Computed values

We ran DFT (r2SCAN) on Mn2PdCuN in P4/mmm and found that its EFG tensor eigenvalue V$_{zz}$ for Mn is -6.76 ×10²¹ V/m², its quadrupole asymmetry parameter for manganese is 0.13, its magnitude of C$_{Q}$(Mn) is 53.9 MHz, its maximum manganese nuclear quadrupole resonance (NQR) frequency is 16.1 MHz, its EFG tensor eigenvalue V$_{zz}$ for Cu is -2.63 ×10²¹ V/m² and its quadrupole asymmetry parameter for copper is 0.00. We ran a photodiode's simulation (drift-diffusion, with HSE06's gap and AMSET on r2SCAN's bands) on ordered Mg$_{0.2}$Zn$_{0.8}$Te in I$\bar{4}$ (wavelength: 213, thickness: 1200, diameter: 40, bias: 3, gap: HSE06, bands: semilocal) and found that its bandwidth (BW) as a photodiode is 22.97 GHz, its quantum efficiency at a wavelength of 213 nm is 100 %, its η × f$_{3dB}$ is 22.97 GHz and its photocurrent density at saturation is 1922.1 A/cm². We ran r2SCAN+rVV10 on AgCeBaSe$_{3}$ in Cmcm and found that its E_above_hull is 0.0 meV atom⁻¹, its E$_{coh}$ per atom is 4.80 eV/atom and its crystal density is 6.11 g cm⁻³. When GaMoTaTi in P4mm is calculated with DFT (r2SCAN), the G-modulus is 87.8 GPa, the Young's modulus E is 226 GPa, the Poisson's ratio ν is 0.29, the crystal density is 10.2 g cm⁻³, the incompressibility K is 178 GPa and the universal anisotropic index is 0.04. When Ga$_{4}$ZnAu$_{3}$Sr$_{2}$ in P$\bar{4}$m2 is calculated with DFT-PBEsol, the average volume per atom is 21 Å³/atom. When Ba2PdAg3Sn4 in P-4m2 is calculated with DFT (r2SCAN), the ε″ (interband, 3 eV) is 8.6 and the ε″ (interband, 5 eV) is 5.4. We ran HSE12s on MoNa$_{2}$O$_{2}$S$_{2}$ in C2/c and found that its calculated E$_{gap}$ is 3.0 eV. When Mo$_{6}$Mg$_{3}$EuO$_{16}$ in Pm is calculated with r2SCAN+U, the crystal density is 5.74 g cm⁻³ and the signed distance to the hull of all other phases (positive above) is 124 meV atom⁻¹. When Bi$_{3}$AlHf$_{2}$ in P$\bar{4}$m2 is calculated with DFT (r2SCAN), the EFG tensor eigenvalue V$_{zz}$ for Hf is 5.23 ×10²¹ V/m², the quadrupole asymmetry parameter for hafnium is 0.31, the magnitude of C$_{Q}$(Hf) is 426 MHz, the maximum hafnium nuclear quadrupole resonance (NQR) frequency is 90.4 MHz, the EFG tensor eigenvalue V$_{zz}$ for Al is -3.79 ×10²¹ V/m² and the quadrupole asymmetry parameter for aluminum is 0.00. We ran DFT-PBEsol on NbTa4Mo in C2/m (remark: without LO-TO splitting) and found that its highest-frequency Γ mode without LO–TO splitting is 208 cm-1. When CeK$_{2}$I$_{2}$Cl$_{4}$ in C2/m is calculated with hybrid DFT (HSE06), the calculated direct band gap is 2.30 eV, the calculated band gap including spin-orbit coupling is 1.93 eV and the calculated lowest direct energy gap with spin–orbit effects is 2.00 eV. We ran HSE06 with spin–orbit coupling on conduction electrons in BiTeSe in C2/m and found that its thermopower S with 1e+18 carriers/cm³ at 300 K is -46 uV/K, its thermopower S with 1e+19 carriers/cm³ at 300 K is -121 uV/K and its thermopower S with 1e+20 carriers/cm³ at 300 K is -75 uV/K. We ran evGW0@r2SCAN on an Ag-for-Al substitution (Ag$_{\mathrm{Al}}$) in rhombohedral perovskite AlBiO$_{3}$ (1-in-8 replacement) and found that its calculated E$_{gap}$ (HOMO-LUMO) is 2.371 eV. We ran r2SCAN+rVV10 on C$_{15}$H$_{12}$F$_{2}$O$_{2}$ in P$\bar{1}$ and found that its valence-band separation E$_{v1}$ − E$_{v2}$ is 0.02 eV. We ran DFT-PBEsol on HfHgF$_{6}$ in Fm$\bar{3}$m (remark: doubtful) and found that its directionally averaged hole effective mass (harmonic mean) is 0.913 m₀. When Al$_{2}$Ag$_{2}$TeS$_{3}$ in C2 is calculated with DFT (r2SCAN) (remark: signs depend on the cell's orientation), the piezoelectric constant d34 is -7.7 pC/N and the piezoelectric constant d36 is -6.6 pC/N. When Ga$_{2}$Ir$_{4}$NiFe in P4/mmm is calculated with DFT (r2SCAN), the mean atoms-in-molecules (AIM) basin volume for Fe is 9.1 Å³, the mean atoms-in-molecules (AIM) basin volume for Ni is 9.6 Å³, the mean atoms-in-molecules (AIM) basin volume for Ir is 17.4 Å³ and the mean atoms-in-molecules (AIM) basin volume for Ga is 9.7 Å³. When HgIn4I2Cl2 in C2/m is calculated with r2SCAN+rVV10, the average volume per atom is 33 Å³/atom. We ran DFT (r2SCAN) on GaAu$_{6}$Cr in Fmmm and found that its largest sphere-integrated spin magnetic moment is 3.65 μB. We ran r2SCAN with spin–orbit coupling on electrons in C3H4LiN7O in P-1 and found that its maximum power factor divided by relaxation time at 300 K is 5.1 ×10¹⁰ W/(m K² s), its maximum power factor divided by relaxation time at 600 K is 9.2 ×10¹⁰ W/(m K² s) and its maximum power factor divided by relaxation time at 900 K is 12 ×10¹⁰ W/(m K² s). We ran r2SCAN+rVV10 on scheelite CaWO$_{4}$(001)/rock-salt KF(100) and found that its work per unit area to separate the interface into two free surfaces is 0.610 J m-2, its minimum atom–atom distance between film and substrate is 2.31 Å and its interfacial dipole is 2.08 eV. When the B vacancy (V$_{\mathrm{B}}$) in GaAg$_{2}$BS$_{4}$ in I$\bar{4}$ (defect formation energy minimized over growth conditions) is calculated with r2SCAN with HSE06 band edges, the formation energy at the VBM for charge state +3 is 2.30 eV, the formation energy at the VBM for charge state +2 is 1.74 eV, the formation energy at the VBM for charge state +1 is 1.90 eV, the formation energy at the VBM for charge state -1 is 3.29 eV and the formation energy at the VBM for charge state -3 is 6.05 eV. Experiment gives ZrN (Fm-3m) a formation enthalpy of -365.3 kJ/mol (298 K, NIST-JANAF thermochemical tables). When zirconium nitride in P$\bar{6}$2m is calculated with TPSS (remark: doubtful: it includes the strain energy of another functional's geometry), the enthalpy of formation is -1.5 eV/atom. We ran r2SCAN+rVV10 on wolframite-type nickel tungstate (remark: in its own antiferromagnetic order) and found that its magnetic moment is 0.0 μB/atom.